Formula, Space group, Case, Method, Remark, Result, expt.
Sr2Rh3PtBi4, "P-4m2, no. 115", -, r2SCAN+rVV10, -, D(E_F) with spin-orbit interaction 0.61 per eV per atom, -
Bi2MnTe4, "R-3m, no. 166", -, LAK, -, local spin moment on Mn 4.53 μB, "ordered moment = 4.04 μB (for Mn, 10 K, neutron powder diffraction)"
ZnTe, F-43m, N on Te's site next to a vacancy of Te, HSE06, the host may rearrange around N_Te–v_Te(-1); N_Te–v_Te can rearrange into a lower defect, defect magnetic moment μ in the q = -1 state 0 μB, -
KLiZnSe2, I-4m2, -, r2SCAN shifted to the HSE06 gap, -, absorption threshold for vertical transitions at α = 1 μm⁻¹ 2.96 eV; calculated onset–gap separation (E_onset − E_gap) 0.09 eV; absorption threshold for vertical transitions at α = 10 μm⁻¹ 3.75 eV; direct absorption coefficient at 589 nm 0.00 per μm; ideal solar cell efficiency for a 0.5 μm thick absorber with direct absorption only 4.9 %, -
Cs3Y2USe6, C2/m, -, r2SCAN+rVV10, -, splitting between the top valence band and the next same-spin band 0.00 eV, -
SrCa2InO, "P4/mmm, no. 123", -, r2SCAN+rVV10, -, interband imaginary permittivity ε″ at 3 eV 9.1; interband imaginary permittivity ε″ at 5 eV 3.9, -
MgAuO2, "Cmmm, no. 65", -, HSE06 with spin–orbit coupling, -, intrinsic c-axis thermopower at room temperature 310 uV/K; intrinsic c-axis thermopower at 600 K 180 uV/K; intrinsic c-axis thermopower at 900 K 146 uV/K, -
Sr2Ag2CoO2S2, "I4/mmm, no. 139", -, MACE-MPA-0 (machine-learned potential), -, volume per atom 18 Å³/atom, -
Sc2ZrPdCu2Al3, Amm2, -, r2SCAN, -, ε′(633 nm) -0.49; ε_2 at 633 nm 18, -
LiCaPO4, P31c, -, r2SCAN, -, conduction-band density-of-states effective mass 0.60 mₑ; N_c at room temperature 1.2e+19 per cm³; energy separation between the two lowest conduction bands 0.77 eV; hole mass 4.3 mₑ; hole DOS effective mass 6.3 mₑ; effective density of states in the valence band at room temperature 4e+20 per cm³, -
Zr6CN5, "P-3m1, no. 164", -, LDA, -, electronic DOS in a window of about ±0.4 eV centered on the Fermi energy 0.297 states/eV per atom, -
Ti4ZnSn, Pmmn, -, r2SCAN, -, NN Ti–Zn separation 2.61 angstrom; shortest Ti–Ti distance 2.64 angstrom; NN Zn–Sn separation 2.64 angstrom, -